Calculated properties

Crystal & Space group & Method & Remark & Result & experiment \\
\hline
YPd2Si & Pnma, #62 & r2SCAN meta-GGA & - & bulk modulus B_0 136 GPa & - \\
Lu2RuIn & P4/mmm, #123 & r2SCAN meta-GGA & - & atomic volume 21.5 Å³/atom & - \\
ZrI2 & P-1, #2 & r2SCAN+D3 & - & atomic volume 32.8 Å³/atom & ZrI2 (P21/m): volume 31.61 Å³/atom (diffraction) \\
Dy2AuCd2Ge3 & P63/mmc & r2SCAN meta-GGA & 4f moments left out & net spin moment 0.00 Bohr magnetons per atom & - \\